Simulation summary

## rhombohedral LuGa(BO₃)₂ (R-3)
r2SCAN shifted to the HSE06 gap results
n_⊥c (λ = 589 nm): 1.83
refractive index n_c at 589 nm: 1.77

## monoclinic Rb-K-Ag-Bi compound RbK₃Ag₂Bi₂ (Pm)
r2SCAN+rVV10 results
atomic volume: 35.7 Å3/atom

## triclinic bismuth magnesium oxide BiMg₃O₅ (P-1)
r2SCAN+rVV10 results
heat of formation: -2.36 eV/atom

## chalcopyrite LiInTe₂
r2SCAN+D4 results
heat of formation: -0.77 eV/atom

## tetragonal Ba-Ag-Cu-Pb compound BaAgCuPb₂ (P4/nmm)
HSE06 results
atomic volume: 27.1 Å3/atom

## orthorhombic strontium cadmium uranium sulfide Sr₂CdUS₅ (Cmc2₁)
r2SCAN+rVV10 results
V_zz(Cd): 16.1 ×10²¹ V/m²
Cd quadrupolar asymmetry parameter η_Q: 0.59

## tetragonal cesium calcium bromide CsCaBr₃ (I4/mcm)
HSE06 results
calculated E_g^dir: 5.84 eV
calculated band gap with SOC: 5.74 eV

## glassy GeSbSe (atomic ratio Ge:Sb:Se = 10:35:55)
r²SCAN results
remark: a learned potential made the glass
static relative permittivity ε_r: 23.874

## orthorhombic Nd-Pt compound NdPt (Cmcm)
PBEsol+U results
mean density of states in a window of roughly ±0.2 eV centred on E_F: 0.698 states/eV per atom
⟨v_F⟩: 5.193 10⁵ m/s
DOS spin polarization near E_F: 11.41 %
largest on-site spin moment: 2.899 μ_B
measured: ordered moment = 2.34 μB (for Nd, give or take 0.2, at 4.2 K, by neutron diffraction, on a polycrystal)

## cubic ordered Hf₀.₇₅Zr₀.₂₅C (Pm-3m)
r²SCAN results
imaginary part of the dielectric constant due to interband transitions at 3 eV: 10
imaginary part of the dielectric constant due to interband transitions at 5 eV: 8.8

## glassy Ga₂O₃, Clᵢ defect
HSE06 results
remark: this method missed its lab check; a learned potential made the glass
standard deviation over sites of the vertical charge transition level above the VBM, charge 0 to -1: 0.39 eV

## CuZn2GaS4 (I-42m), N on S's site
r2SCAN with HSE06 band edges results
remark: further charges may be stable
spectral width of the emission at room temperature (e⁻ capture, initial q = 0): 0.27 eV

## rhombohedral AuSbSe₂ (R-3m)
GGA-PBEsol results
lowest zone-center optical phonon frequency (negative if imaginary): 33.76 cm⁻¹

## rhombohedral scandium magnesium oxide Sc₂MgO (R-3m)
r²SCAN results
imaginary part of the dielectric constant due to interband transitions at 3 eV: 8.4
imaginary part of the dielectric constant due to interband transitions at 5 eV: 5.6

## tetragonal Ir-Pt-Ni-Al compound IrPt₂Ni₃Al₆ (P4mm), V_Pt⁰ defect (next to 8 Al, 1 Ni and 5 Pt), 48 atoms/cell
r²SCAN results
avg. 1NN radial relaxation around the defect (+ outward, − inward): -0.075 angstrom
largest displacement of a host atom: 0.313 angstrom

## rhombohedral Na₈SnSi₆O₁₈ (R-3m), valence-band holes
HSE06 with spin–orbit coupling results
remark: The holes are so heavy that they may hop rather than move in bands, which the calculation assumes
peak thermoelectric power factor per relaxation time at room temperature: 11 ×10¹⁰ W/(m K² s)
peak thermoelectric power factor per relaxation time at 600 K: 12 ×10¹⁰ W/(m K² s)
peak thermoelectric power factor per relaxation time at 900 K: 11 ×10¹⁰ W/(m K² s)

## Hg2Zn3Se4Te (Imm2), (010) surface, 6.3 Å film
GGA-PBEsol results
surface energy γ: 0.32 J m-2

## rhombohedral SnSbAs₂ (R3m), Bi_Sn defect, 1 out of 7
LDA results
mean density of states in a window of roughly ±0.4 eV centred on E_F: 0.374 states/eV per atom

## orthorhombic cesium thallium zinc fluoride CsTlZnF₆ (Imma)
r²SCAN results
V_zz(Cs): -1.77 ×10²¹ V/m²
Cs quadrupolar asymmetry parameter η_Q: 0.24
abs(C_Q) for Cs: 0.147 MHz
highest ν_NQR(Cs): 0.031 MHz
V_zz(Tl): -14.7 ×10²¹ V/m²
Tl quadrupolar asymmetry parameter η_Q: 0.81

## orthorhombic lithium rhenium hydride Li₃ReH₆ (Cmc2₁)
r²SCAN results
calculated minimum direct band gap with spin-orbit coupling: 1.90 eV

## amorphous C70Si24H6 at 2.014 g/cm³
r2SCAN+rVV10 results
remark: a learned potential made the glass; this method failed its lab check; its conductivities tend to be low
Allen-Feldman thermal conductivity at room temperature: 0.933 W m⁻¹ K⁻¹
heat diffusivity at room temperature: 0.575 mm²/s

## WC-type MoC
r2SCAN, quasi-harmonic to first order results
c-axis CTE at room temperature (r2SCAN): 3.7 ppm/°C
measured: MoC (phase not stated): linear thermal expansion coefficient = 5.67 10⁻⁶/K (298 to 1273 K)

## Ac3MnAlS7 (P63)
r²SCAN results
atomic volume: 24.8 Å3/atom

## orthorhombic Ra-Sr-Sn compound RaSr₃Sn₂ (Pmc2₁)
r²SCAN results
energy above the convex hull: 12 meV atom⁻¹
atomisation energy per atom: 2.96 eV/atom
crystallographic density D_x: 4.90 g/cc
formation enthalpy with spin-orbit coupling: -0.731 eV/atom